DFT results

Crystal; Symmetry; Method; Spin contribution to the Fe magnetic moment [Bohr magnetons]; expt.
tetragonal FeTe; -; PBEsol; 1.92; ordered moment 2 μB (for Fe, approximate value, slight excess Fe, neutron diffraction)
rutile FeF₂; -; PBE; 3.32; ordered moment 4.05 μB (rutile, powder, for Fe, neutron diffraction)
monoclinic FePS₃; No. 12; rev-vdW-DF2; 0.00; ordered moment 4.52 μB (monoclinic layered, single crystal, for Fe, 2 K, single-crystal neutron diffraction)
Fe3P; I-4; r2SCAN+rVV10; 2.64; ordered moment 1.25 μB (for Fe, neutron diffraction)
hercynite (FeAl₂O₄); -; r2SCAN0; 3.34; -
theta-Fe₄Al₁₃; -; rev-vdW-DF2; 0.00; -
filled skutterudite LaFe₄Sb₁₂; -; BLYP; 0.38; -